DFT results

Q: What does the RPA on the volume (on PBEsol's orbitals) give for cryolite-type Na3ScCl6?
A: The volume by the RPA is 23.21 Å³ per atom.

Task: estimate the r2SCAN result for monoclinic Sr2CuRuO6 in Cm.
Answer: volume 11.9 Å³/atom

Q: What does r2SCAN give for Zr4SiC2S in P-6m2?
A: The mean Bader charge (Zr) is 1.74 e, the mean Bader charge (Si) is -1.21 e, the mean Bader charge (C) is -2.18 e and the mean Bader charge (S) is -1.40 e.

Q: What does r2SCAN give for Ba4RhTi3O12 in P3m1?
A: The log moment slope with log volume is -0.08 and the hydrostatic bulk modulus is 139 GPa.

Task: estimate the r²SCAN+rVV10 with HSE06 band edges result for F on Se's site in Mg2HgZnSe4 in I-42m (in the growth that favours it most) (remark: further charges may be stable).
Answer: formation energy with Fermi level at valence band top (charge +1) 0.14 eV and formation energy with Fermi level at valence band top (charge -1) 3.56 eV

Task: estimate the r2SCAN result for cubic Mo3Ir in Pm-3n.
Answer: density of states within about 0.4 eV of the Fermi level 1.067 states/eV per atom

Task: estimate the r2SCAN result for hexagonal Sc3Al in P6_3/mmc.
Answer: shear modulus 45.0 GPa, Young's modulus 111 GPa, Poisson ratio 0.23, density 3.08 g/cm³, hydrostatic bulk modulus 68.9 GPa and universal anisotropy index 0.06

Q: What does r2SCAN give for CdTiO3 in Pna21?
A: The net magnetic moment is 0.00 μB/atom.

Task: estimate the r2SCAN result for Mg6RhBi2 in P-62m.
Answer: plasma frequency 4.24 eV, rms Fermi velocity 6.26 ×10⁵ m/s, resistivity times mean free path 17.9 ×10⁻¹⁶ Ω m², lowest plasma frequency 4.10 eV, highest plasma frequency 4.51 eV and resistivity times mean free path along best axis 15.9 ×10⁻¹⁶ Ω m²

Q: What does r2SCAN give for trigonal Y3As2P in P-3m1?
A: The absorption of a small sphere in water (400 to 700 nm) is 12 μm²/μm³ and the absorption of a small sphere in water (700 to 1350 nm) is 3.9 μm²/μm³.

Task: estimate the r2SCAN result for tetragonal Sc5GeTe4 in I4/m.
Answer: mean on site force constant (Sc) 82 N/m, mean on site force constant (Ge) 141 N/m and mean on site force constant (Te) 104 N/m

Task: estimate the CHGNet 0.3.0 (machine-learned potential) result for hexagonal AlAuB4 in P6/mmm (under 9 GPa pressure).
Answer: volume 9.4 Å³/atom

Q: What does r2SCAN give for tetragonal HfTa4Mo5 in P4/mmm?
A: The reflectance (450 nm) is 47 %, the reflectance (550 nm) is 50 %, the reflectance (633 nm) is 53 % and the reflectance (650 nm) is 55 %.

Q: What does r2SCAN give for tetragonal Sr2SiO3Cl2 in I4/m?
A: The vibrational free energy (50 K) is 59 meV/atom, the vibrational free energy (100 K) is 56 meV/atom, the vibrational free energy (200 K) is 42 meV/atom, the vibrational free energy (298 K) is 19 meV/atom, the vibrational free energy (600 K) is -89 meV/atom and the vibrational free energy (1000 K) is -288 meV/atom.

Task: estimate the PBEsol result for a (10-10) film of Fe2Ge (about 11 Å thick).
Answer: lattice constant a 2.871 Å, lattice constant b 6.582 Å, mean distance to the nearest neighbour 2.401 Å and height between the outermost atoms 9.943 Å

Q: What does r2SCAN give for tetragonal ZrTaC2 in P4/mmm?
A: The absorption of a small sphere in water (400 to 700 nm) is 14 μm²/μm³ and the absorption of a small sphere in water (700 to 1350 nm) is 13 μm²/μm³.

Task: estimate the MACE-MPA-0 (machine-learned potential) result for trigonal Ca2ZnO3 in P-3m1 (remark: without LO-TO splitting).
Answer: highest zone-center phonon frequency 504 cm-1

Q: What does r²SCAN+SOC give for p-type transport in monoclinic sodium hydrazinidoborane in P2_1/c (remark: The holes are so heavy that they may hop rather than move in bands, which the calculation assumes)?
A: The highest power factor over relaxation time (300 K) is 8.7 ×10¹⁰ W/(m K² s), the highest power factor over relaxation time (600 K) is 8.6 ×10¹⁰ W/(m K² s) and the highest power factor over relaxation time (900 K) is 7.3 ×10¹⁰ W/(m K² s).

Task: estimate the MACE-MPA-0+D3(BJ) (machine-learned potential) result for cubic NaLiSeO4 in F-43m.
Answer: lowest optical phonon at the zone centre (negative if imaginary) -173.7 cm⁻¹

Task: estimate the r2SCAN result for TiNb2Mo in Fm-3m.
Answer: shear modulus 39.8 GPa, Young's modulus 111 GPa, Poisson ratio 0.39, density 8.03 g/cm³, hydrostatic bulk modulus 173 GPa and universal anisotropy index 0.92

Measurements on BiSe (P-3m1) find a highest zone-centre phonon of 156 cm⁻¹ (single crystal, Raman at room temperature).
Task: estimate the r²SCAN+rVV10 result for nevskite (bismuth monoselenide) (remark: without LO-TO splitting).
Answer: highest zone-center phonon frequency 175 cm-1

Q: What does r2SCAN give for Mn4Ru4Rh4Si3Ge in P-43m (remark: doubtful: it includes the strain energy of another functional's geometry)?
A: The energy of mixing from MnRuRhGe and MnRuRhSi in the F-43m structure is 0.612 meV/atom.

Task: estimate the HSE06 result for Ba2BiCl in R-3m.
Answer: theoretical band gap 1.25 eV

Task: estimate the r2SCAN result for CsCa(CO3)F in P-62m.
Answer: rms displacement at 298 K (Cs, c) 0.102 Å, rms displacement at 298 K (Cs, perpendicular to c) 0.115 Å, rms displacement at 298 K (Ca, c) 0.089 Å, rms displacement at 298 K (Ca, perpendicular to c) 0.090 Å, rms displacement at 298 K (C, c) 0.104 Å and rms displacement at 298 K (C, perpendicular to c) 0.087 Å

Q: What does r²SCAN+rVV10 give for monoclinic TiTa2Te6 in C2/m?
A: The volume is 27.8 Å³/atom.

Task: estimate the r2SCAN result for trigonal LaCu(SO4)2 in P-3m1.
Answer: mean Bader charge (La) 2.32 e, mean Bader charge (Cu) 0.89 e, mean Bader charge (S) 4.06 e and mean Bader charge (O) -1.42 e

Task: estimate the r²SCAN+rVV10 result for Ag7Te5 in C2/m.
Answer: mean Bader charge (Ag) 0.19 e and mean Bader charge (Te) -0.27 e

Q: What does r2SCAN give for rhombohedral SrCuAu4Zn2 in R-3m?
A: The mean Bader basin volume (Sr) is 19.5 Å³, the mean Bader basin volume (Cu) is 11.0 Å³, the mean Bader basin volume (Au) is 24.1 Å³ and the mean Bader basin volume (Zn) is 13.4 Å³.

Q: What does r2SCAN give for neutral v_Li in monoclinic lithium peroxide in C2/m (in the lithium-rich limit)?
A: The unrelaxed formation energy is 4.42 eV and the change of net moment is 1 μB.

Task: estimate the r2SCAN result for orthorhombic Sr3Ag4In4 in Immm.
Answer: resistivity times mean free path along worst axis 29.4 ×10⁻¹⁶ Ω m²

Task: estimate the r2SCAN result for orthorhombic Mn4GaGe in Cmcm.
Answer: mean distance from Ga to its 9 nearest neighbours 2.639 Å

Q: What does r2SCAN give for tetragonal V4MnFe3 in P4/mmm?
A: The electrons per atom (filled shells, V 3d) is 3.9, the band centre from the Fermi level (filled shells, V 3d) is -2.31 eV, the electrons per atom (filled shells, Mn 3d) is 5.8, the band centre from the Fermi level (filled shells, Mn 3d) is -2.75 eV, the electrons per atom (filled shells, Fe 3d) is 6.7 and the band centre from the Fermi level (filled shells, Fe 3d) is -3.25 eV.